First-principles data

At the r2SCAN+U level, Ag₂NiMnO₄ in #10 shows a vib. entropy (50 K) of 14.4 J/(mol K), a vib. entropy (100 K) of 47.2 J/(mol K), a vib. entropy (200 K) of 112.8 J/(mol K), a vib. entropy (298 K) of 168.8 J/(mol K), a vib. entropy (600 K) of 290.4 J/(mol K) and a vib. entropy (1000 K) of 388.8 J/(mol K).

According to r2SCAN+rVV10, C₃H₉AlCl₃P in #11 has a vib. entropy (50 K) of 42 J/(mol K), a vib. entropy (100 K) of 105 J/(mol K), a vib. entropy (200 K) of 207 J/(mol K), a vib. entropy (298 K) of 282 J/(mol K), a vib. entropy (600 K) of 454 J/(mol K) and a vib. entropy (1000 K) of 612 J/(mol K).

At the r²SCAN level, Ba₂Mn₂As₂O in #12 shows a vib. entropy (50 K) of 31.5 J/(mol K), a vib. entropy (100 K) of 93.1 J/(mol K), a vib. entropy (200 K) of 188.3 J/(mol K), a vib. entropy (298 K) of 252.0 J/(mol K), a vib. entropy (600 K) of 369.6 J/(mol K) and a vib. entropy (1000 K) of 457.8 J/(mol K).

At the r2SCAN+rVV10 level, SrCa4Te5 in I4/mmm shows a vib. entropy (50 K) of 60 J/(mol K), a vib. entropy (100 K) of 167 J/(mol K), a vib. entropy (200 K) of 317 J/(mol K), a vib. entropy (298 K) of 412 J/(mol K), a vib. entropy (600 K) of 584 J/(mol K) and a vib. entropy (1000 K) of 711 J/(mol K).

At the r²SCAN level, brownmillerite Sr2In2O5 in Ima2 shows a vib. entropy (50 K) of 20.7 J/(mol K), a vib. entropy (100 K) of 69.3 J/(mol K), a vib. entropy (200 K) of 161.1 J/(mol K), a vib. entropy (298 K) of 231.3 J/(mol K), a vib. entropy (600 K) of 373.5 J/(mol K) and a vib. entropy (1000 K) of 485.1 J/(mol K).

At the r2SCAN+U level, ZnIn₂VO₆ in #1 shows a vib. entropy (50 K) of 13 J/(mol K), a vib. entropy (100 K) of 49 J/(mol K), a vib. entropy (200 K) of 130 J/(mol K), a vib. entropy (298 K) of 200 J/(mol K), a vib. entropy (600 K) of 351 J/(mol K) and a vib. entropy (1000 K) of 473 J/(mol K).

At the r2SCAN+rVV10 level, ruthenium(III) bromide (RuBr₃) in #193 shows a vib. entropy (50 K) of 24.4 J/(mol K), a vib. entropy (100 K) of 61.2 J/(mol K), a vib. entropy (200 K) of 117.2 J/(mol K), a vib. entropy (298 K) of 154.4 J/(mol K), a vib. entropy (600 K) of 222.0 J/(mol K) and a vib. entropy (1000 K) of 272.8 J/(mol K).

According to r2SCAN+U, rhombohedral cobalt hexafluorozirconate (CoZrF6) in #148 has a vib. entropy (50 K) of 18.4 J/(mol K), a vib. entropy (100 K) of 63.2 J/(mol K), a vib. entropy (200 K) of 145.6 J/(mol K), a vib. entropy (298 K) of 208.8 J/(mol K), a vib. entropy (600 K) of 336.0 J/(mol K) and a vib. entropy (1000 K) of 435.2 J/(mol K).

At the r2SCAN+U level, CaFeSn(PO4)3 in R3c shows a vib. entropy (50 K) of 22 J/(mol K), a vib. entropy (100 K) of 81 J/(mol K), a vib. entropy (200 K) of 205 J/(mol K), a vib. entropy (298 K) of 310 J/(mol K), a vib. entropy (600 K) of 553 J/(mol K) and a vib. entropy (1000 K) of 760 J/(mol K).

According to r²SCAN, gallium nitride (GaN) has a vib. entropy (50 K) of 1.2 J/(mol K), a vib. entropy (100 K) of 6.4 J/(mol K), a vib. entropy (200 K) of 19.6 J/(mol K), a vib. entropy (298 K) of 31.8 J/(mol K), a vib. entropy (600 K) of 60.4 J/(mol K) and a vib. entropy (1000 K) of 84.2 J/(mol K). Experimentally, GaN (P63mc) has a standard entropy of 36.4 J/(mol K) (at 298 K, by low-temperature heat-capacity calorimetry).

According to r²SCAN, Y₅Al₃C₄ in #127 has a vib. entropy (50 K) of 14 J/(mol K), a vib. entropy (100 K) of 67 J/(mol K), a vib. entropy (200 K) of 180 J/(mol K), a vib. entropy (298 K) of 272 J/(mol K), a vib. entropy (600 K) of 461 J/(mol K) and a vib. entropy (1000 K) of 610 J/(mol K).

According to r2SCAN+rVV10, Al₂Si₄O₁₀(O₂) in #2 has a vib. entropy (50 K) of 9 J/(mol K), a vib. entropy (100 K) of 40 J/(mol K), a vib. entropy (200 K) of 131 J/(mol K), a vib. entropy (298 K) of 225 J/(mol K), a vib. entropy (600 K) of 455 J/(mol K) and a vib. entropy (1000 K) of 661 J/(mol K).

According to r²SCAN, Ba2Cu2ZrS5 in C2/m has a vib. entropy (50 K) of 43 J/(mol K), a vib. entropy (100 K) of 123 J/(mol K), a vib. entropy (200 K) of 253 J/(mol K), a vib. entropy (298 K) of 343 J/(mol K), a vib. entropy (600 K) of 511 J/(mol K) and a vib. entropy (1000 K) of 637 J/(mol K).

At the r2SCAN+U level, NiPtO₄ in #65 shows a vib. entropy (50 K) of 4.8 J/(mol K), a vib. entropy (100 K) of 21.6 J/(mol K), a vib. entropy (200 K) of 64.2 J/(mol K), a vib. entropy (298 K) of 102.6 J/(mol K), a vib. entropy (600 K) of 189.6 J/(mol K) and a vib. entropy (1000 K) of 262.2 J/(mol K).

According to r2SCAN+rVV10, CuGaGeTe₄ in #82 has a vib. entropy (50 K) of 49.0 J/(mol K), a vib. entropy (100 K) of 120.4 J/(mol K), a vib. entropy (200 K) of 222.6 J/(mol K), a vib. entropy (298 K) of 288.4 J/(mol K), a vib. entropy (600 K) of 408.1 J/(mol K) and a vib. entropy (1000 K) of 496.3 J/(mol K).

At the r2SCAN+U level, MgVF6 in P-1 shows a vib. entropy (50 K) of 11.2 J/(mol K), a vib. entropy (100 K) of 43.2 J/(mol K), a vib. entropy (200 K) of 114.4 J/(mol K), a vib. entropy (298 K) of 172.8 J/(mol K), a vib. entropy (600 K) of 296.0 J/(mol K) and a vib. entropy (1000 K) of 394.4 J/(mol K).

According to r²SCAN, NaDyS₂ in #166 has a vib. entropy (50 K) of 11.6 J/(mol K), a vib. entropy (100 K) of 40.4 J/(mol K), a vib. entropy (200 K) of 92.0 J/(mol K), a vib. entropy (298 K) of 127.6 J/(mol K), a vib. entropy (600 K) of 194.8 J/(mol K) and a vib. entropy (1000 K) of 245.2 J/(mol K).

According to r²SCAN, Cu₂ZnSiTeS₃ in #8 has a vib. entropy (50 K) of 29.6 J/(mol K), a vib. entropy (100 K) of 85.6 J/(mol K), a vib. entropy (200 K) of 180.0 J/(mol K), a vib. entropy (298 K) of 248.0 J/(mol K), a vib. entropy (600 K) of 380.0 J/(mol K) and a vib. entropy (1000 K) of 480.0 J/(mol K).

At the r2SCAN+rVV10 level, Ba₂Se₃ in #36 shows a vib. entropy (50 K) of 48.0 J/(mol K), a vib. entropy (100 K) of 108.5 J/(mol K), a vib. entropy (200 K) of 186.0 J/(mol K), a vib. entropy (298 K) of 234.0 J/(mol K), a vib. entropy (600 K) of 320.5 J/(mol K) and a vib. entropy (1000 K) of 384.0 J/(mol K).

At the r2SCAN+rVV10 level, alpha-zirconium nitride bromide (ZrNBr) shows a vib. entropy (50 K) of 11.1 J/(mol K), a vib. entropy (100 K) of 28.8 J/(mol K), a vib. entropy (200 K) of 59.1 J/(mol K), a vib. entropy (298 K) of 81.9 J/(mol K), a vib. entropy (600 K) of 128.7 J/(mol K) and a vib. entropy (1000 K) of 165.3 J/(mol K).

At the r²SCAN level, half-Heusler YNiBi shows a vib. entropy (50 K) of 12.9 J/(mol K), a vib. entropy (100 K) of 42.0 J/(mol K), a vib. entropy (200 K) of 85.5 J/(mol K), a vib. entropy (298 K) of 113.7 J/(mol K), a vib. entropy (600 K) of 165.0 J/(mol K) and a vib. entropy (1000 K) of 203.1 J/(mol K).

According to r²SCAN, cubic Y2O3 in Ia-3 has a vib. entropy (50 K) of 4.5 J/(mol K), a vib. entropy (100 K) of 20.5 J/(mol K), a vib. entropy (200 K) of 62.0 J/(mol K), a vib. entropy (298 K) of 98.5 J/(mol K), a vib. entropy (600 K) of 176.0 J/(mol K) and a vib. entropy (1000 K) of 237.5 J/(mol K). In the lab, it shows a standard entropy of 99 J/(mol K) (cubic, 298 K).

At the r2SCAN+rVV10 level, potassium thiotellurite (K₂TeS₃) in #14 shows a vib. entropy (50 K) of 36.6 J/(mol K), a vib. entropy (100 K) of 91.2 J/(mol K), a vib. entropy (200 K) of 172.2 J/(mol K), a vib. entropy (298 K) of 226.2 J/(mol K), a vib. entropy (600 K) of 327.0 J/(mol K) and a vib. entropy (1000 K) of 403.2 J/(mol K).

According to r2SCAN+rVV10, C₆H₄CuN₅ in #2 has a vib. entropy (50 K) of 18 J/(mol K), a vib. entropy (100 K) of 51 J/(mol K), a vib. entropy (200 K) of 117 J/(mol K), a vib. entropy (298 K) of 171 J/(mol K), a vib. entropy (600 K) of 322 J/(mol K) and a vib. entropy (1000 K) of 474 J/(mol K).